Nb9Ni4Ge (I4/mcm, #140) by r2SCAN -> absorption cross section per particle volume (C_abs/V) for a small sphere immersed in water, 400 to 700 nm 11 μm²/μm³, absorption cross section per particle volume (C_abs/V) for a small sphere immersed in water, 700 to 1350 nm 3.1 μm²/μm³
ScPd5Te (P4/mmm, #123) by r2SCAN -> unscreened plasma energy of the conduction electrons 2.56 eV, minimum unscreened ħω_p over polarizations 2.32 eV, localised surface plasmon Q factor (−ε1/ε2) for 633 nm light 0.13, solar absorptance of an opaque sample 41 %, T_lum (film thickness 10 nm) 20 %, energy width ΔE of the hyperbolic window 0.00 eV
Ag2GeS3(1 0 0) slab (Cmc2_1, #36), outermost layer AgS, subsurface GeS by r2SCAN -> scalar surface stress ½ Tr f (positive if tensile) -0.1 N/m
C15 ScIr2 (Fd-3m, #227) by PET-MAD (a learned potential that was trained on r2SCAN), at its own relaxed structure and not DFT's -> E_f -0.8 eV per atom [expt.: formation enthalpy = -199 kJ/mol (by direct synthesis calorimetry)]
Sr2Y2Sn2S (I4/mmm) by r2SCAN -> Bader volume averaged over Sr sites 24.1 Å³, Bader volume averaged over Y sites 17.4 Å³, Bader volume averaged over Sn sites 60.0 Å³, Bader volume averaged over S sites 26.2 Å³
RaMnO3 (P6_3/mmc, #194) by r2SCAN+U shifted to the HSE06 gap -> real part of the refractive index at 589 nm with the electric field perpendicular to c 2.14, index of refraction along c at a wavelength of 589 nm 2.41
FeTa2S6 (Cm, #8) by r2SCAN+rVV10 -> electron effective mass 1.90 mₑ
Ba2SrAg6 (P6/mmm, #191) by r2SCAN -> T_lum (film thickness 10 nm) 40 %, energy width ΔE of the hyperbolic window 0.00 eV, mean imaginary dielectric constant ε₂ due to interband transitions at wavelengths of 800 to 2500 nm 21
Ba8RhAu2Ga (Cmmm, #65) by r2SCAN -> interband contribution to ε2 at 3 eV 4.0, interband contribution to ε2 at 5 eV 3.6
Ta6Mo5Pt (Immm) by r2SCAN -> mean Bader charge on tantalum atoms 0.75 e, mean Bader charge on molybdenum atoms -0.53 e, mean Bader charge on platinum atoms -1.84 e
Rb2TbYO4 (P-3m1, #164), Zr-for-Tb substitution by r2SCAN with HSE06 band edges (remark: further charges may be stable) -> number of unpaired electrons outside 4f shells in charge state +1 0.00, number of unpaired electrons outside 4f shells in charge state 0 1
Pu7SeBr12 (R-3, #148) by r2SCAN+U -> nearest-neighbour Pu–Se distance 2.95 Å, nearest-neighbour Pu–Br distance 2.98 Å
HfTaNbC3 (P3m1), +1.2% biaxial strain in the (11-20) plane by rev-vdW-DF2 -> electronic DOS in a window of about ±0.2 eV centered on the Fermi energy 0.296 states/eV per atom
a-Si0.8Al0.2O1.9/ML molybdenum diselenide by r2SCAN (remark: a learned potential made the glass; this method failed its lab check) -> dielectric layer mass density 2.261 g cm⁻³, high-frequency dielectric constant of the insulator 2.173
KZn4(BO3)3 (P2/c, #13) by PBE+D3 -> E_f -1.9 eV per atom
Cs2GeP2 (Ibam, #72), under biaxial strain of -3.6% in the (100) plane by r2SCAN+SOC -> E_strain 16.37 meV/atom, average in-plane stress (tensile positive) -2.153 GPa
SbB3N4 (P-4m2, #115) by PET-OMat-S (machine-learned potential) -> lowest zone-centre optic mode frequency (negative when imaginary) 65.89 cm⁻¹
Chevrel-phase Mo3S4(11-20) slab, outermost layer S, subsurface MoS by r2SCAN -> Δz of surface S (positive away from the slab center) 0.10 Å
C15 NbCo2 (Fd-3m, #227) by r2SCAN -> average on-site plus induced spin moment μs per Co 1.66 μ_B
HfNb3Zn8 (P3m1, #156) by r2SCAN -> Hf-site μ_spin magnitude (incl. SOC) 0.35 μ_B
Ti5Ag3 (P-4m2) by EAM (force field) -> elastic stiffness coefficient c11 199.6 GPa, elastic stiffness coefficient c12 63.20 GPa, elastic stiffness coefficient c13 61.87 GPa, elastic stiffness coefficient c33 194.3 GPa, elastic stiffness coefficient c44 -0.60 GPa
InPS2Se2 (P1, #1) by AFQMC -> crystal binding energy relative to isolated atoms 3.305 eV per atom
Ga2TeSe2 (I4_1md, #109), N-for-Se substitution by r2SCAN+rVV10 with HSE06 band edges (remark: further charges may be stable) -> zero-phonon line (ZPL) for electron capture at q = 0 1.83 eV, E_rel (e⁻ capture at q = 0) 0.50 eV, mean phonon energy Eph for capture of an electron by the 0 charge state 32 meV, lower limit of the Huang-Rhys parameter for electron capture at q = 0 15.5, classical barrier for nonradiative electron capture in the 0 charge state 0.89 eV, emission maximum assuming radiative electron capture by a center of charge 0 1.33 eV
K4AuCl3 (Pm-3m, #221) by r2SCAN -> electron effective mass 0.66 mₑ
GeSiO4 (P3121), (01-11) surface, ending in half a plane of GeO2 over GeO2 and Si, from the bulk band edges by HSE06 -> valence band maximum below the vacuum level 9.2 eV
CsAg(NO3)2 (C2/m, #12) by r2SCAN -> electron DOS effective mass 7.2 mₑ, effective density of states for electrons at T = 300 K 4.9e+20 cm⁻³, energy offset of the second conduction band from the first 0.00 eV, mh* 7.0 mₑ, m*_DOS,h 14 mₑ, 300 K effective density of valence-band states NV 1.3e+21 cm⁻³
Ag2Au9Ga (P4/mmm, #123) by r2SCAN -> number of electrons in occupied 4p states per Ga atom 2.4, DOS-weighted average of E − EF over occupied Ga 4p states -4.44 eV
PdGe (P63/mmc) by PET-OMAD-S (machine-learned potential) -> E_f -0.4 eV per atom
ReTc on amorphous HfO2 by r2SCAN with HSE06 band edges (remark: a learned potential made the glass; doubtful) -> p-type Schottky barrier 3.801 eV
ordered Ba2NI0.5Br0.5 (R-3m, #166) by r2SCAN+rVV10 -> mean Bader charge on barium atoms 1.33 e, mean Bader charge on nitrogen atoms -1.86 e, mean Bader charge on iodine atoms -0.79 e, mean Bader charge on bromine atoms -0.82 e
AcMnO4 (I41/amd) by r2SCAN+U -> average on-site plus induced spin moment μs per Mn 2 μ_B
YPd2Bi (Pmmn, #59) by r2SCAN -> bismuth electric field gradient (Vzz) -29.9 ×10²¹ V/m², EFG asymmetry parameter η at the Bi site 0.13, absolute value of eQV_zz/h at the bismuth nucleus 305 MHz, highest ν_NQR(Bi) 50.8 MHz